r²SCAN+rVV10 gives C4H14MnN8O6 (P-1) a vib. free energy (50 K) of 198 meV/atom, a vib. free energy (100 K) of 197 meV/atom, a vib. free energy (200 K) of 191 meV/atom, a vib. free energy (298 K) of 181 meV/atom, a vib. free energy (600 K) of 128 meV/atom and a vib. free energy (1000 K) of 20 meV/atom. HSE06 gives rhombohedral scandium sulfide (Sc3S2) (R-3m) a largest magnitude of the magnetisation integrated over one Sc-centred atomic sphere of 0.19 μ_B. r²SCAN shifted to the HSE06 gap gives monoclinic CaF6Ge2 (C2/c) an index of refraction along b at a wavelength of 589 nm of 1.50, a refractive index (589 nm, 9° from c) of 1.51 and a refractive index at 589 nm nearly parallel to a* of 1.58. r2SCAN predicts that monoclinic intermetallic TiNbCu (P21/m) has a magnetic moment per atom of 0.15 μB/atom. r2SCAN gives tetragonal AsBa2Ge3Pd4 (P-4m2) an imaginary dielectric function ε_2 (interband only) at 0.5 eV of 72, an imaginary dielectric function ε_2 (interband only) at 0.75 eV of 42, an imaginary dielectric function ε_2 (interband only) at 1 eV of 30, an imaginary dielectric function ε_2 (interband only) at 1.25 eV of 30, an imaginary dielectric function ε_2 (interband only) at 1.5 eV of 24 and an imaginary dielectric function ε_2 (interband only) at 2 eV of 11. r2SCAN gives YInO3 (P63cm) an O 2p PDOS per atom integrated over occupied states of 5.0 and a VBM-referenced center of mass of the occupied O 2p partial DOS of -1.66 eV. HSE06 gives orthorhombic FrH3Si (Pnma) a calculated energy gap of 2.89 eV. HSE06 gives melilite-type CoK2O7V2 a largest magnitude of the magnetisation integrated over one Co-centred atomic sphere of 2.51 μ_B. r²SCAN+rVV10 gives monoclinic titanium telluride (TiTe3) (P21/m) an atomic volume of 27.2 Å^3/atom. r²SCAN+rVV10 with HSE06 band edges gives ZrPtGe (001) on top of YPO4 (100) (remark: this method failed a lab check: a barrier's change between two metals on one substrate) an electron Schottky barrier of 3.67 eV and a hole Schottky barrier of 4.20 eV. r²SCAN+U predicts that rhombohedral Cr12Cs5Ni8O48Tl3 (R3) (remark: the magnetic order is undecided) has a maximum local magnetic moment of 1.70 μ_B, a magnetic polarization J of 0.00 T and an E(lowest non-FM order) − E(FM) of -1 meV per magnetic atom. r2SCAN gives TiRuRhPt (Pmmm) a real part of the dielectric constant at a wavelength of 633 nm of 9.6 and a dielectric loss factor ε″ at 633 nm wavelength of 47. r2SCAN predicts that hexagonal intermetallic CoPd2Pt6 (P-6m2) has a ΔE_f of -0.02 eV atom⁻¹. PBEsol gives Ti2VZn (P4/mmm) a min. optical phonon freq. at Γ (imag. as negative) of 167.4 cm⁻¹. r2SCAN gives orthorhombic F4H2O2Zn3 (Pnnm) an energy offset between the first and second valence bands of 0.00 eV. r2SCAN predicts that trigonal O8P2Tl2Zr (P-3) has an electric field gradient V_zz at Tl of -2.81 ×10²¹ V/m², a Tl quadrupolar asymmetry parameter η_Q of 0.00, an electric field gradient V_zz at Zr of 0.40 ×10²¹ V/m², a Zr quadrupolar asymmetry parameter η_Q of 0.00, a Zr NQCC (absolute value) of 1.68 MHz and a highest pure quadrupole resonance frequency of zirconium of 0.504 MHz. r²SCAN with HSE06 band edges predicts that Mg on Ga's site in Ag2InGaO4 (P-3m1) has an E(0/1−) - E_VBM of 0.17 eV and an E_CBM - E(0/1−) of 1.58 eV. r²SCAN with HSE06 band edges gives a substitutional Pm impurity at the Tm site in orthorhombic thulium silver selenide (TmAgSe2) (P212121) (defect formation energy minimized over growth conditions) a formation energy in the 0 charge state with the Fermi level at the valence band maximum of 0.08 eV. r2SCAN gives tetragonal magnesium chromium rhodium boride (Mg2CrRh5B2) (P4/mbm) a bulk modulus B_0 of 185 GPa. vdW-DF2 predicts that a neutral Cu vacancy in CuNi3Sn2Sb (Cm) (35-atom cell, from the pure elements) (remark: doubtful: it includes the strain energy of another functional's geometry) has a formation enthalpy of -0.08 eV. PBEsol predicts that tetragonal ClFNa (I4/mmm) (ε_biax = +1.6% in the (110) plane, all other strains zero) has a conduction-band effective mass of 0.91 m0. TASK gives Be5Ge2Si3N10 (Pna21) an excess of the minimum direct energy gap over E_g (DFT, TASK functional) of 0.00 eV. r²SCAN+U predicts that AgNi3(HPO4)2(PO4) (C2/c) has an electric field gradient V_zz at Ag of 7.74 ×10²¹ V/m², an Ag quadrupolar asymmetry parameter η_Q of 0.69, an electric field gradient V_zz at H of 1.49 ×10²¹ V/m², a H quadrupolar asymmetry parameter η_Q of 0.31, a H NQCC (absolute value) of 0.103 MHz and a highest pure quadrupole resonance frequency of hydrogen of 0.086 MHz. r2SCAN gives monoclinic samarium platinum fluoride (SmPtF7) (P21/c) (remark: 4f levels left out) an energy above hull (E_hull) of 0.0 meV/atom, a ρ_calc of 6.04 g/cm3 and a ΔH_f (incl. SOC) of -2.854 eV atom⁻¹. r²SCAN+rVV10 predicts that As2S3 (R-3m) has an atomic volume of 20.4 Å^3/atom. Experimentally, As2S3 (P21/c) has a volume of 23.14 Å³/atom (diffraction). r²SCAN+rVV10 predicts that InSe (0001) [P-6m2] on top of rhombohedral Al2O3 (0001) has a work of separation (WoS) of 0.371 J m-2, a minimum distance across the interface d_min of 2.79 angstrom and an interface dipole potential step ΔV of -0.294 eV. r2SCAN gives monoclinic As2Pd6Sb (C2/m) a spectral width of the indefinite-permittivity range of 0.00 eV and a mean imaginary part of the interband dielectric function from 800 to 2500 nm of 50. r²SCAN+rVV10 gives triclinic C6H12O14P2Zn (P-1) a shortest H–O bond length of 0.97 angstrom, a shortest H–C bond length of 1.08 angstrom, a shortest C–O bond length of 1.23 angstrom, a closest C–C contact distance of 1.33 angstrom, a shortest P–O bond length of 1.48 angstrom and a shortest Zn–O bond length of 2.02 angstrom. PET-OMAD-S (machine-learned potential) predicts that tetragonal intermetallic SrMg2Ag4 (I4/mmm) has a G_Hill of 24.70 GPa, an E_VRH of 64.49 GPa, a c11 of 97.86 GPa, a c12 of 47.08 GPa, a c13 of 27.55 GPa and a c33 of 99.06 GPa. r²SCAN+U predicts that Sr3Co2RuO9 (P1) has a second-order elastic constant C24 of -28.1 GPa, a second-order elastic constant C25 of -0.5 GPa, a second-order elastic constant C26 of -2.2 GPa, a second-order elastic constant C34 of -13.3 GPa, a second-order elastic constant C35 of -4.0 GPa and a second-order elastic constant C36 of -0.6 GPa. r²SCAN+SOC predicts that KNiIO6 (P312) (remark: The holes are so heavy that they may hop rather than move in bands, which the calculation assumes) has a number density of carriers of each sign without doping at 900 K of 3.9e+16 cm^-3. r2SCAN predicts that tetragonal intermetallic Sc4Ru3Rh (I4/mmm) has a resistivity–mean free path product along the worst axis of 9.21 ×10⁻¹⁶ Ω m².